{"compound": "tetragonal In2AlN2As", "space_group": "I-4m2", "method": "DFT-PBEsol", "lowest zone-center optical phonon frequency (negative if imaginary) [cm^-1]": 59.92}
{"compound": "zinc-blende CdTe", "space_group": "F-43m", "system": "-2% biaxial strain in the (001) plane", "method": "DFT-PBEsol", "lowest zone-center optical phonon frequency (negative if imaginary) [cm^-1]": 143.5}
{"compound": "cubic NaZnN", "space_group": "F-43m", "method": "MACE-MPA-0 (machine-learned potential)", "lowest zone-center optical phonon frequency (negative if imaginary) [cm^-1]": 175.8}
{"compound": "InB2N2P", "space_group": "P3m1", "method": "DFT-PBEsol", "lowest zone-center optical phonon frequency (negative if imaginary) [cm^-1]": 49.17}
{"compound": "AlCu", "space_group": "P-6m2", "system": "+2% uniaxial strain along [1-100], other dimensions held", "method": "DFT-PBEsol", "lowest zone-center optical phonon frequency (negative if imaginary) [cm^-1]": 180.3}
{"compound": "alpha-titanium", "space_group": "P63/mmc", "system": "-2.4% biaxial strain parallel to (0001)", "method": "DFT-r2SCAN", "lowest zone-center optical phonon frequency (negative if imaginary) [cm^-1]": 139.7, "300 K lattice-scattering resistivity in the basal plane [μΩ cm]": 44.28, "c-axis ρe-ph at 300 K [μΩ cm]": 40.35, "electron-phonon coupling parameter": 0.486, "electron mean free path at 300 K [nm]": 3.233, "experimental value": "unstrained Ti (P63/mmc): resistivity 48 μΩ cm (single crystal, along c, 273 K), electron–phonon coupling constant 0.38 (by McMillan's formula, from Tc and Debye temperature, mu* = 0.13); unstrained Ti (hexagonal, P63/mmc): resistivity 45.4 μΩ cm (single crystal, in the basal plane, 298 K)"}
{"compound": "hexagonal titanium diboride", "system": "-1% biaxial strain parallel to (0001)", "method": "DFT-PBEsol", "lowest zone-center optical phonon frequency (negative if imaginary) [cm^-1]": 533.7, "300 K lattice-scattering resistivity in the basal plane [μΩ cm]": 5.365, "c-axis ρe-ph at 300 K [μΩ cm]": 6.917, "electron-phonon coupling parameter": 0.105, "electron mean free path at 300 K [nm]": 42.95, "experimental value": "unstrained TiB2 (P6/mmm): resistivity 6.7 μΩ cm (single crystal, 298 K, 16.5 and 90 deg to growth axis), resistivity 6.5 μΩ cm (single crystal, along c, 293 K)"}
{"compound": "tetragonal Ti2HfCN2", "space_group": "I4/mmm", "method": "DFT-PBEsol", "lowest zone-center optical phonon frequency (negative if imaginary) [cm^-1]": 187.7, "300 K lattice-scattering resistivity in the basal plane [μΩ cm]": 31.93, "c-axis ρe-ph at 300 K [μΩ cm]": 17.58, "electron-phonon coupling parameter": 0.786, "electron mean free path at 300 K [nm]": 3.699}
{"compound": "NbMnCoAl", "space_group": "F-43m", "method": "PW91", "lowest zone-center optical phonon frequency (negative if imaginary) [cm^-1]": 213.1}
{"compound": "D022 titanium trialuminide", "space_group": "I4/mmm", "system": "at 6 GPa", "method": "DFT-PBE", "lowest zone-center optical phonon frequency (negative if imaginary) [cm^-1]": 210.8}
{"compound": "AuGa2", "space_group": "Fm-3m", "system": "at 5 GPa", "method": "DFT-PBEsol", "lowest zone-center optical phonon frequency (negative if imaginary) [cm^-1]": 158.1, "electron-phonon coupling parameter": 0.475, "electron mean free path at 300 K [nm]": 13.18, "experimental value": "AuGa2 (fluorite, Fm-3m) at ambient pressure: electron–phonon coupling constant 0.442 (single crystal, by McMillan's formula, from measured Tc, assuming mu* = 0.1)"}
{"compound": "CaBe2P2", "space_group": "P-3m1", "method": "DFT-PBEsol", "lowest zone-center optical phonon frequency (negative if imaginary) [cm^-1]": 139.7, "lattice thermal conductivity (κxx + κyy + κzz)/3 at 300 K [W/(m·K)]": 24.77, "in-plane (⊥ c) lattice thermal conductivity at 300 K [W/(m·K)]": 28.66, "c-axis lattice thermal conductivity at 300 K [W/(m·K)]": 17.00, "average κL at 300 K (isotopically pure) [W/(m·K)]": 25.49}